First-principles data

ordered Sr0.75Ca0.25 [Pm-3m]; PBEsol; αV/3 (300 K): 21.25 ppm/°C; mode-averaged Grüneisen parameter at T = 300 K: 0.995; heat capacity at 300 K under constant pressure: 25.97 J/(mol K); entropy at 298.15 K: 51.35 J/(mol K)
antifluorite Rb2Se; PBEsol; αV/3 (300 K): 28.20 ppm/°C; mode-averaged Grüneisen parameter at T = 300 K: 1.344; heat capacity at 300 K under constant pressure: 76.44 J/(mol K); entropy at 298.15 K: 155.76 J/(mol K) [measured: heat capacity 74.7 J/(mol K) (298.15 K)]
B2 RuTi [Pm-3m]; PBEsol; αV/3 (300 K): 6.397 ppm/°C; mode-averaged Grüneisen parameter at T = 300 K: 1.673; heat capacity at 300 K under constant pressure: 46.14 J/(mol K); entropy at 298.15 K: 52.34 J/(mol K)
Hf4C3N [Pm-3m]; PET-OMAD-S (machine-learned potential); αV/3 (300 K): 6.314 ppm/°C; mode-averaged Grüneisen parameter at T = 300 K: 1.723; heat capacity at 300 K under constant pressure: 154.48 J/(mol K); entropy at 298.15 K: 165.28 J/(mol K)
KLaS2 [R-3m]; PET-OMAD-S (machine-learned potential); αV/3 (300 K): 11.86 ppm/°C; mode-averaged Grüneisen parameter at T = 300 K: 0.923; heat capacity at 300 K under constant pressure: 96.56 J/(mol K); entropy at 298.15 K: 149.60 J/(mol K)
body-centered cubic V; PBEsol; αV/3 (300 K): 7.942 ppm/°C; mode-averaged Grüneisen parameter at T = 300 K: 1.505; heat capacity at 300 K under constant pressure: 24.59 J/(mol K); entropy at 298.15 K: 30.06 J/(mol K) [measured: linear thermal expansion coefficient 8.4 10⁻⁶/K (298 K, CRC Handbook value), Grüneisen parameter 1.23 (298 K, ultrasonic bulk modulus with handbook expansion and heat capacity), heat capacity 24.5 J/(mol K) (bcc, 273 to 373 K), standard entropy 29.33 J/(mol K) (298 K)]
KI [Fm-3m]; PBEsol; αV/3 (300 K): 39.12 ppm/°C; mode-averaged Grüneisen parameter at T = 300 K: 1.551; heat capacity at 300 K under constant pressure: 51.94 J/(mol K); entropy at 298.15 K: 105.86 J/(mol K) [measured: linear thermal expansion coefficient 42.6 10⁻⁶/K (313 K), Grüneisen parameter 1.45 (NaCl structure, 298 K, thermodynamic), heat capacity 13.16 cal/(mol K) (298 K), standard entropy 106.32 J/(mol K) (298.15 K)]
rock salt CsCl; LDA; αV/3 (300 K): 24.81 ppm/°C; mode-averaged Grüneisen parameter at T = 300 K: 1.363; heat capacity at 300 K under constant pressure: 50.54 J/(mol K); entropy at 298.15 K: 100.10 J/(mol K) [measured: CsCl (Pm-3m): linear thermal expansion coefficient 55.5 10⁻⁶/K (298 to 573 K, thermomechanical analyser), Grüneisen parameter 2.04, standard entropy 101.17 J/(mol K) (298 K); CsCl (sII): heat capacity 52.5 J/(mol K) (298.15 K)]
Mg4Ag4Bi3Sb [P-43m]; PBEsol; αV/3 (300 K): 16.79 ppm/°C; mode-averaged Grüneisen parameter at T = 300 K: 1.829; heat capacity at 300 K under constant pressure: 299.8 J/(mol K); entropy at 298.15 K: 509.4 J/(mol K)
defect chalcopyrite CdAl2Se4 [I-4]; PET-OMAD-S (machine-learned potential); αV/3 (300 K): 8.148 ppm/°C; mode-averaged Grüneisen parameter at T = 300 K: 0.578; heat capacity at 300 K under constant pressure: 161.35 J/(mol K); entropy at 298.15 K: 245.14 J/(mol K)
cubic AlN [F-43m]; LDA; αV/3 (300 K): 2.869 ppm/°C; mode-averaged Grüneisen parameter at T = 300 K: 0.751; heat capacity at 300 K under constant pressure: 30.04 J/(mol K); entropy at 298.15 K: 20.12 J/(mol K) [measured: AlN (P63mc): linear thermal expansion coefficient 4.8 10⁻⁶/K (ceramic), heat capacity 30.4 J/(mol K) (ceramic, 98-99.8% purity), standard entropy 20.2 J/(mol K) (298.15 K, evaluated compilation)]
rock salt AgCl, external pressure of 6 GPa; PBEsol; αV/3 (300 K): 13.52 ppm/°C; mode-averaged Grüneisen parameter at T = 300 K: 1.643; heat capacity at 300 K under constant pressure: 49.06 J/(mol K); entropy at 298.15 K: 87.14 J/(mol K) [measured: AgCl (Fm-3m) at ambient pressure: heat capacity 50.79 J/(mol K) (298 K); AgCl (chlorargyrite, Fm-3m) at ambient pressure: standard entropy 96.23 J/(mol K) (298.15 K); AgCl (cubic, Fm-3m) at ambient pressure: linear thermal expansion coefficient 30 10⁻⁶/K; AgCl (rock salt, Fm-3m) at ambient pressure: Grüneisen parameter 2.08 (300 K)]